formula; space group; case; functional; remark; result; experimental value
WCoRh₂; Amm2, No. 38; -; r2SCAN; -; magnetization M 0.00 μB per atom; -
HfPt2Ga; P63/mmc; +1.5% biaxial strain in the (11-20) plane; PBEsol; -; lowest zone-center optical phonon frequency (negative if imaginary) 60.71 cm⁻¹; -
monoclinic HfO2; P21/c; Ba on Hf's site next to Ca on Hf's site; HSE06; "the host may rearrange around Ba_Hf–Ca_Hf(+1); a lower state of Ba_Hf–Ca_Hf(+1) may be missing; the host may rearrange around Ba_Hf(+1); a lower state of Ba_Hf(+1) may be missing; the host may rearrange around Ca_Hf(0)"; association energy (isolated defects minus complex) for Fermi level at the host's own trapped hole's level 1.82 eV; -
MgLa₂Y; P4mm, No. 99; -; r2SCAN; -; lowest zone-center optical phonon frequency (negative if imaginary) 62.45 cm⁻¹; -
WRuP (100); Pnma, No. 62; -; r2SCAN; -; vacuum work function 4.83 eV; -
CuBe₈Sn₄Si₃P₁₆; I4̄, No. 82; -; r2SCAN; -; magnetization M 0.00 μB per atom; -
HfSiO₄ glass; -; Nb_Si defect; HSE06; "this method failed its lab check; a learned potential made the glass"; "standard deviation over sites of the +1/0 transition level above the valence band edge 0.16 eV; standard deviation over sites of the 0/-1 transition level above the valence band edge 0.37 eV"; -
FrLaHgSe₃; Cmcm, No. 63; -; r2SCAN+rVV10; -; occupied Se 4p band centre relative to the VBM -1.34 eV; -
BaMgPdGe₂; I4̄m2, No. 119; -; r2SCAN; -; "real permittivity ε′ at 633 nm 3.9; ε2 at 633 nm 14"; -
LaNiIrGe₂; P4/nmm, No. 129; -; r2SCAN; -; "elastic shear modulus 77.8 GPa; modulus of elasticity 197 GPa; Poisson's ratio (μ) 0.27; density 10.1 g/cc; incompressibility K 141 GPa; universal anisotropy index A^U 0.11"; -
NiB; Cmcm; Ni 2p core level, reference: NiAl, in space group 221; r2SCAN; -; "core-level binding energy referenced to the Fermi level 853.46 eV; ΔBE 0.66 eV; ΔBE (initial-state contribution) 0.74 eV; final-state contribution to the core-level shift -0.09 eV"; -
Y₆MgRh₂; Immm, No. 71; -; r2SCAN; -; "Im ε_inter at ħω = 0.5 eV 58; Im ε_inter at ħω = 0.75 eV 50; Im ε_inter at ħω = 1 eV 40; Im ε_inter at ħω = 1.25 eV 29; Im ε_inter at ħω = 1.5 eV 24; Im ε_inter at ħω = 2 eV 22"; -
Sc5NiRh4; P4/mmm; -; r2SCAN; -; atomic volume 16.4 Å3/atom; -
PbSbSe₂I; C2/m, No. 12; pressure: 6 GPa; HSE06; -; atomic volume 28.5 Å3/atom; -
RbNiBr₃ (112̄0); P6₃/mmc, No. 194; t_film = 7.2 Å; HSE06; not the ground state; magnetization M 0.40 μB per atom; -
La4As2O3S6; Iba2; -; HSE06; -; computed band gap 2.72 eV; -
C26H46Si2; P-1; -; r2SCAN+rVV10; -; "stiffness coefficient c44 5.1 GPa; stiffness coefficient c55 7.1 GPa; stiffness coefficient c66 6.7 GPa; stiffness coefficient c14 -0.6 GPa; stiffness coefficient c15 2.8 GPa; stiffness coefficient c16 -0.8 GPa"; -
TiNb₂B₂; P4/mbm, No. 127; -; r2SCAN; -; bulk modulus 228 GPa; -
CaIr₂Al₉; P6/mmm, No. 191; -; r2SCAN; -; "calcium 3d density of states at the Fermi energy per eV per calcium atom 0.15; iridium 5d density of states at the Fermi energy per eV per iridium atom 0.099; aluminum 3p density of states at the Fermi energy per eV per aluminum atom 0.12"; -
Ba₄LiAg₃Hf₂S₁₀; P1, No. 1; -; r2SCAN; -; CBM effective mass 0.56 m_e; -
SiGe; P6̄m2, No. 187; under biaxial strain of +1.5% in the (101̄0) plane, other dimensions fixed; r2SCAN; without LO-TO splitting; highest Γ-point phonon frequency 450 cm⁻¹; Si0.5Ge0.5 (diamond-type random alloy, Fd-3m): highest zone-centre phonon = 490 cm⁻¹ (film, 300 K, Raman scattering)
Al4AsSb3; P3m1; -; r2SCAN; -; CBM effective mass 0.15 m_e; -
Mg₂Ga₂Te₅; P3̄m1, No. 164; for T = 300 K; r2SCAN+rVV10; -; "lattice thermal conductivity κL 2.8 W/(m K); isotope-pure lattice thermal conductivity (LTC) 2.9 W/(m K); lattice thermal conductivity at a grain size of 100 nm 2.0 W/(m K); lattice contribution to the thermal diffusivity 2.1 mm²/s; CV 1.34 MJ/(m³ K); heat-capacity-weighted anharmonic phonon linewidth as a percentage of frequency 2.7"; -
NiCu6Sn; P21/m; -; r2SCAN; -; "density 9.16 g/cc; ΔE vs. competing phases 46 meV/atom; cohesive energy 3.92 eV per atom; DOS at the Fermi level 0.32 per eV per atom"; -